First-principles data

crystal; symmetry; system; method; remark; result; experiment
AgYOSe(11-20) surface; R-3m; film thickness 9.9 Å; r2SCAN; -; surface ionization energy 5.17 eV; -
Zn3PbS2Se2; Pm; -; HISS; -; lowest optical phonon at the zone centre (negative if imaginary) 37.18 cm⁻¹; -
RhCuSr2O6; I4/m; -; r2SCAN; -; "quadrupole coupling size (Cu) 23.8 MHz; highest NQR line (Cu) 11.9 MHz; field gradient Vzz (Rh) 5.35 ×10²¹ V/m²; field gradient's asymmetry (Rh) 0.01"; -
Pt3RhFe2; Cmmm; -; r2SCAN; -; "states at the Fermi level per eV per atom of its element (Fe 3d) 0.98; states at the Fermi level per eV per atom of its element (Rh 4d) 0.91; states at the Fermi level per eV per atom of its element (Pt 5d) 0.39"; -
Nb21Ta8; I4/m; -; r2SCAN; -; "states at the Fermi level per eV per atom of its element (Ta 5d) 1.15; states at the Fermi level per eV per atom of its element (Nb 4d) 1.16"; -
skutterudite Fe4CeAs12; -; -; r2SCAN; metallic, and in good metals electrons carry most of the heat; "bulk over shear modulus 1.22; longitudinal sound speed 5.97 km/s; transverse sound speed 3.73 km/s; mean sound speed 4.11 km/s; Debye temperature 480 K; minimum lattice thermal conductivity 1.1 W/(m K)"; -
diruthenium phosphide (Ru2P); Pnma; (210) facet, outermost layer RuP, subsurface Ru; r2SCAN; -; tensile surface stress averaged over directions 3.9 N/m; -
VRbCs2OF5; I4mm; -; r2SCAN+U; -; magnetisation 0.060 T; -
GaSb(110) on CuInTe2(110); -; -; r2SCAN+rVV10; -; "work of separation 1.10 J/m²; shortest distance across 2.53 Å; interface dipole -0.03 eV"; -
Sc3CuAl3Si2; P-62m; -; r2SCAN; metallic, and in good metals electrons carry most of the heat; "electronic thermal conductivity by Wiedemann Franz at 300 K 25 W/(m K); bulk over shear modulus 1.45; longitudinal sound speed 7.44 km/s; transverse sound speed 4.46 km/s; mean sound speed 4.93 km/s; Debye temperature 574 K; minimum lattice thermal conductivity 1.4 W/(m K)"; -
wurtzite aluminum monophosphide; P6_3mc; -; r2SCAN; -; formation energy -0.74 eV per atom; AlP (F-43m): formation enthalpy -166.5 kJ/mol (single crystal, 298 K)
wurtz-stannite FeCu2SiS4; -; -; r2SCAN; -; "mean linear thermal expansion at 300 K 8.6 ppm/K; mean linear thermal expansion from 300 to 1000 K 9.7 ppm/K; fully quasi harmonic thermal expansion at 300 K 9.0 ppm/K; mean Gruneisen parameter at 300 K 1.07; thermal pressure at 300 K 2.2 MPa/K; zero point swelling 0.61 % of volume"; -
GaCd2AgS4; Pmn2_1; -; r2SCAN; -; "Frohlich coupling (hole) 1.4; Frohlich coupling (electron) 0.52"; -
Y2Ni3PdP4; P-4m2; -; r2SCAN; metallic, and in good metals electrons carry most of the heat; "bulk over shear modulus 2.40; longitudinal sound speed 5.98 km/s; transverse sound speed 3.09 km/s; mean sound speed 3.46 km/s; Debye temperature 420 K; minimum lattice thermal conductivity 1.1 W/(m K)"; -
PuTh2Ca3N6; C2/m; -; r2SCAN; -; "energy above hull 21 meV/atom; cohesive energy 5.73 eV/atom; density 7.76 g/cm³; formation energy with spin-orbit coupling -1.569 eV/atom"; -
NiRbO6I; P312; at a pressure of 3 GPa; HSE06+BSE; -; "energy of the lowest bright exciton 2.753 eV; onset of strong absorption (10 per μm) 2.603 eV"; -
Ga4In2Ag5; C2/m; -; r2SCAN; -; "nearest neighbours (Ga–Ga) 2.56 Å; nearest neighbours (Ag–Ga) 2.67 Å; nearest neighbours (In–Ga) 2.78 Å"; -
Y2O4; C2/m; -; r2SCAN+rVV10; -; volume 12.7 Å³ per atom; Y2O4 (P21/c): volume 17.16 Å³/atom (diffraction)
BiCa2Sr2SbO; I4mm; -; HSE06+SOC; -; "undoped conductivity over relaxation time (600 K) 0.00052 ×10¹⁸ per Ω m s; undoped conductivity over relaxation time (900 K) 0.017 ×10¹⁸ per Ω m s"; -
MoSr3O6; P2_1/c; Nb replacing Mo (Nb_Mo); DD-RSH-CAM; -; "transition level above valence band (+1/-1) 2.12 eV; transition level below conduction band (+1/-1) 2.81 eV"; -
Rb4SSe; R-3m; -; PBEsol; -; mean electron effective mass 0.32 electron masses; -
BaSr11Al4O16F4; P422; -; r2SCAN; -; "refractive indices for light polarised (across c) 1.799; refractive indices for light polarised (along c) 1.787"; -
FeMgY2; P4/mmm; -; r2SCAN; -; net magnetic moment 0.46 μB per atom; -
zinc-blende CdTe; F-43m; +0.75% shear strain between [110] and [001]; HSE06; -; calculated band gap 1.50 eV; unstrained CdTe (zinc blende, F-43m): band gap 1.5 eV
Sn2PO4; C2; -; r2SCAN+rVV10; -; "reflectance (450 nm) 33 %; reflectance (550 nm) 36 %; reflectance (633 nm) 38 %; reflectance (650 nm) 38 %"; -
AlGa3In3As7; R3m; -; HSE12; -; calculated smallest direct gap 0.984 eV; -
GaPtZr; P-62m; -; r2SCAN; -; bulk modulus 170 GPa; -
AlGaO3; Pna2_1; O self-interstitial (O_i), at the chemical potential limit most favorable to the defect; r2SCAN with HSE06 band edges; further charges may be stable; formation energy with Fermi level in mid gap 3.42 eV; -
Cd2ZnSTe2; Cm; -; PET-OMAD-S (machine-learned potential); -; volume 28.6 Å³ per atom; -
ScSbTe; I4/mmm; -; r2SCAN+rVV10; -; "absorption of a small sphere in water (400 to 700 nm) 13 μm²/μm³; absorption of a small sphere in water (700 to 1350 nm) 5.2 μm²/μm³"; -
RhSc3Na3O8; R-3m; -; r2SCAN; -; "energy above hull 29 meV/atom; cohesive energy 5.55 eV/atom; density 3.95 g/cm³"; -
Rb3LuAs2O8; P-3m1; -; r2SCAN; -; distance to the next valence band 0.00 eV; -